{"formula": "antifluorite Li₂Se", "case": "+1.5% isotropic strain within the (001) plane", "xc": "DFT (LDA)", "volume [Å³ per atom]": 17.3, "experimental value": "unstrained Li2Se (Fm-3m): volume = 18.05 Å³/atom (diffraction)"}
{"formula": "Nb2CAs MAX phase", "sg": "P63/mmc", "xc": "DFT (PBEsol)", "resistivity at 300 K [μΩ cm]": 17.1, "experimental value": "resistivity = 130 μΩ cm (211 MAX phase, 300 K)"}
{"formula": "Ti₂Ni₂In", "sg": "P4₂/mnm", "xc": "DFT (r2SCAN)", "volume [Å³ per atom]": 14.7}
{"formula": "K₂C₂O₅", "sg": "Pmc2₁", "xc": "hybrid DFT (HSE06)", "theoretical least direct gap [eV]": 6.85}
{"formula": "ordered Sc₀.₅Al₀.₅N", "sg": "P4̄m2", "case": "lattice fixed to that of GaAlN₂", "xc": "DFT (LDA)", "theoretical smallest direct gap [eV]": 2.779}
{"formula": "MnCuBe2", "sg": "Fm-3m", "xc": "DFT (r2SCAN)", "largest atomic moment [μB]": 3.34, "magnetisation [T]": 0.99, "size of the spin polarisation at Fermi level [%]": 18, "lead of parallel spins over the best other order [meV per magnetic atom]": 84.2}
{"formula": "MgCdSe2", "sg": "R-3m", "xc": "DFT (PBEsol)", "lowest optical phonon at the zone centre (negative if imaginary) [cm⁻¹]": 68.17, "mean lattice thermal conductivity at 300 K [W/(m K)]": 1.728, "lattice thermal conductivity across the c axis at 300 K [W/(m K)]": 1.745, "lattice thermal conductivity along the c axis at 300 K [W/(m K)]": 1.694, "mean lattice thermal conductivity at 300 K with a single isotope of each element [W/(m K)]": 1.738}
{"formula": "Ta₃MnFe₂", "sg": "P4/mmm", "case": "transition: Curie", "xc": "r2SCAN linear response", "Curie-Weiss temperature by linear response [K]": 525, "magnon bandwidth by linear response [meV]": 464, "spin-wave stiffness by linear response [meV Å²]": 987}
{"formula": "hexagonal antiperovskite Ba₃SbN", "xc": "r2SCANh", "theoretical band gap [eV]": 1.60}
{"formula": "RbBa₃(N₃)Te₃", "sg": "P2₁/c", "xc": "hybrid DFT (HSE06)", "theoretical band gap [eV]": 2.48}
{"formula": "Mg₂B", "sg": "Pnma", "xc": "DFT (PBEsol)", "net moment [μB per atom]": 0.00}
{"formula": "ordered Mg₀.₅Zn₀.₅O", "sg": "P4/mmm", "case": "+1.6% isotropic strain within the (110) plane", "xc": "GW (G₀W₀@PBE)", "theoretical band gap [eV]": 3.20, "experimental value": "Mg0.5Zn0.5O (alloy): band gap = 4.5 eV (film, metastable solid solution)"}
{"formula": "BaHPO4·H2O", "sg": "P21", "xc": "hybrid DFT (HSE06)", "theoretical least direct gap [eV]": 6.82}
{"formula": "Na2Sn2O3", "sg": "I213", "xc": "r2SCAN, averaged at 300 K", "mean hole mass [mₑ]": 0.11}
{"formula": "SrTeO₃", "sg": "P2₁/m", "xc": "DFT (r2SCAN)", "energy of formation [eV per atom]": -2.08}
{"formula": "CsSiTe₃", "sg": "Cc", "xc": "r2SCAN+rVV10", "volume [Å³ per atom]": 38.1}
{"formula": "Hf₂N₂O", "sg": "C2/c", "case": "(001) face, 4.8-Å-thick slab", "xc": "LAK", "surface electron affinity [eV]": 2.23}
{"formula": "BOF", "sg": "Pmc21", "xc": "r2SCAN+rVV10", "energy of formation [eV per atom]": -2.74, "experimental value": "B3O3F3 (phase not stated): formation enthalpy = -2454 kJ/mol, or -2.826 eV/atom (298.15 K, solution calorimetry)"}
{"formula": "YTaC₂", "sg": "R3̄m", "xc": "isotropic Eliashberg theory in PBEsol", "superconducting temperature by isotropic Eliashberg theory [K]": 0.0}
{"formula": "SrFeH₈", "sg": "Cmcm", "case": "ISPIN = 1", "xc": "DFT (PBE)", "energy of formation [eV per atom]": -0.20}
{"formula": "BaAg₃(PO₄)₂", "sg": "P1̄", "xc": "DFT (r2SCAN)", "energy of formation [eV per atom]": -1.86}
{"formula": "ordered GeS₀.₅Te₀.₅", "sg": "R3̄m", "xc": "DFT (LDA)", "theoretical band gap [eV]": 0.17}
{"formula": "Hf₂NbO₅N", "sg": "Pc", "xc": "hybrid DFT (HSE06)", "theoretical least direct gap [eV]": 4.21, "density [g/cm³]": 8.95, "energy above competing phases [meV/atom]": 84}
{"formula": "InAgO", "sg": "P4̄2m", "xc": "AM05", "density of states within about 0.4 eV of the Fermi level [states/eV per atom]": 0.210}
{"formula": "orthorhombic LuFeO₃", "sg": "Pnma", "xc": "r2SCANh", "volume [Å³ per atom]": 10.8, "experimental value": "volume = 10.94 Å³/atom (diffraction)"}
{"formula": "NbTiMo₂", "sg": "Cmmm", "xc": "DFT (PBEsol)", "remark": "without LO-TO splitting", "top optical phonon [cm⁻¹]": 247}
{"formula": "Rh₂Sn₂Sb", "sg": "P6₃/mmc", "xc": "a learned potential, on a structure that the potential relaxed and DFT didn't", "volume by a learned potential, on a structure that it relaxed and DFT didn't [Å³ per atom]": 19.90, "formation energy by a learned potential, on a structure that it relaxed and DFT didn't [eV per atom]": -0.464, "energy above rivals by a learned potential, on a structure that it relaxed and DFT didn't [meV per atom]": 74}
{"formula": "α-B₆O", "case": "-2% isotropic strain within the (0001) plane", "xc": "LAK", "theoretical smallest direct gap [eV]": 2.358}
{"formula": "B1 CaSe", "xc": "PBE0", "theoretical smallest direct gap [eV]": 4.709, "experimental value": "smallest direct gap = 4.9 eV (at an unstated temperature)"}
{"formula": "La₃Lu₄Th₄", "sg": "I4/mmm", "xc": "DFT (r2SCAN)", "net moment [μB per atom]": 0.00}
{"formula": "K₂MnBr₆", "sg": "Fm3̄m", "xc": "r2SCAN+U", "largest atomic moment [μB]": 3.56, "magnetisation [T]": 0.00, "lead of parallel spins over the best other order [meV per magnetic atom]": -6}
{"formula": "K₂CuP", "sg": "Cmcm", "xc": "r2SCAN+rVV10", "largest Brillouin figure n⁷p²/ρv [10⁻⁹ m² s/kg]": 715.7, "change of the mean refractive index with pressure [10⁻³ per GPa]": 22.56, "largest stress-optic coefficient [per TPa]": 99.1, "largest acousto-optic figure of merit for longitudinal sound [10⁻¹⁵ s³/kg]": 183.42}